DFT results

## SrGaAlS$_{4}$ (P4/nbm, no. 125)
r2SCAN results
lowest optical phonon at the zone centre (negative if imaginary): 58.71 cm⁻¹
mean electronic relative permittivity: 4.522
long-wavelength refractive index (mean over directions): 2.127
birefringence (extraordinary less ordinary index): 0.174

## Cs$_{2}$SnHgCl$_{6}$ (R$\bar{3}$, no. 148), at the lattice parameters of Cs$_{2}$SnHgBr$_{6}$
HSEsol results
theoretical smallest direct gap: 2.312 eV

## junction between In$_{0.5625}$Ga$_{0.4375}$As$_{0.625}$P$_{0.375}$ and In$_{0.9375}$Al$_{0.0625}$As$_{0.5625}$P$_{0.4375}$, strained to InP (110)
HSE06 + spin-orbit coupling results
electron barrier from the first layer into the second: 0.0557 eV
hole barrier from the first layer into the second: 0.00458 eV
theoretical first layer's gap: 0.859 eV
theoretical second layer's gap: 0.919 eV

## a-N-Si (42.9 at.% Si, balance N), electrons trapped by the film itself
HSE06 results
remark: this method missed its lab check in oxides; a learned potential made the glass; often inside a band
standard deviation over sites of the vertical level above valence band (charge -1 to -2): 0.42 eV

## GeAs$_{2}$ (Pbam, no. 55), p-type carriers
r2SCAN + spin-orbit coupling results
remark: The undoped crystal's own electrons and holes change the coefficient by 10 μV/K or more up to 10¹⁸ per cm³ at 900 K, and the second set's often at heavier doping and lower temperature too. Those values hang on the gap, and on giving electrons and holes the same relaxation time. r2SCAN usually makes a gap too narrow. HSE06 gives these bands a gap of 1.24 eV
Seebeck coefficient at 600 K (doping 1e+18 per cm³): 614 μV/K
Seebeck coefficient at 600 K (doping 1e+19 per cm³): 416 μV/K
Seebeck coefficient at 600 K (doping 1e+20 per cm³): 227 μV/K
Seebeck coefficient at 600 K (doping 1e+21 per cm³): 56 μV/K

## Nd$_{3}$TaO$_{7}$ (C222$_{1}$, no. 20), at 600 kelvin
r2SCAN results
cubic forces at classical thermal displacements percent of harmonic: 21
four phonon percent of heat carrying phonons scattering: 21
tunnelling percent of conductivity: 40

## SrTe$_{3}$O$_{8}$ (P4$_{2}$/m, no. 84), (211)-oriented surface, top layer a half-occupied layer of O, then Te (out of TeO), O (out of TeO), a half-occupied layer of O and SrO, from the bulk band edges
HSE06 results
surface electron affinity: 2.8 eV

## Li$_{2}$MgBr$_{4}$ (Cmmm, no. 65), Al$_\text{Mg}$ center
r2SCAN with HSE06 band edges results
remark: further charges may be stable
transition level above valence band (+1/-1): 4.27 eV
transition level below conduction band (+1/-1): 1.53 eV

## TiZr$_{3}$S$_{6}$Se$_{2}$ (R$\bar{3}$m, no. 166)
PBEsol results
shear modulus (Hill average): 27.22 GPa
Young's modulus (Hill average): 67.52 GPa
elastic constant C11: 77.45 GPa
elastic constant C12: 23.80 GPa
elastic constant C13: 23.33 GPa
elastic constant C33: 95.73 GPa

## Pt$_{14}$Te$_{25}$ (P3, no. 143)
optB86b-vdW results
theoretical band gap: 0.0 eV

## CuInGa$_{4}$Te$_{8}$ (P$\bar{4}$2m, no. 111), at 300 kelvin
r2SCAN+rVV10 results
lattice thermal conductivity within one 100 nm grain (a): 3.0 W/(m K)
lattice thermal conductivity within one 100 nm grain (b): 3.0 W/(m K)
lattice thermal conductivity within one 100 nm grain (c): 1.7 W/(m K)

## Cd$_{2}$OTe (I$\bar{4}$2d, no. 122)
HSE06 results
theoretical least direct gap: 0.62 eV
density: 6.42 g/cm³
energy above competing phases: 108 meV/atom

## SrY$_{4}$In$_{5}$ (P4/mmm, no. 123)
r2SCAN results
plasma frequency: 3.53 eV
rms Fermi velocity: 4.79 ×10⁵ m/s
resistivity times mean free path: 22.5 ×10⁻¹⁶ Ω m²
lowest plasma frequency: 2.62 eV
highest plasma frequency: 3.91 eV
resistivity times mean free path along best axis: 18.1 ×10⁻¹⁶ Ω m²

## LaAu$_{4}$Cd$_{2}$ (I4/mmm, no. 139)
r2SCAN results
mean Bader charge (La): 1.72 e
mean Bader charge (Au): -0.66 e
mean Bader charge (Cd): 0.47 e

## Sr$_{3}$Y$_{2}$Ge$_{3}$O$_{12}$ (Ia$\bar{3}$d, no. 230)
r2SCAN results
remark: without LO-TO splitting
top optical phonon: 787 cm⁻¹

## YPd$_{9}$In$_{2}$ (P4/mmm, no. 123), neutral V$_\text{Pd}$ center (site 2 of 4), relative to the pure elements, supercell of 24 atoms
r2SCAN results
defect formation energy: 1.1 eV

## Na$_{2}$WO$_{4}$ (P6$_{3}$/mmc, no. 194)
r2SCANh results
volume: 14 Å³ per atom
expt.: Na2WO4 (Fd-3m): volume 13.59 Å³/atom (298 K, diffraction)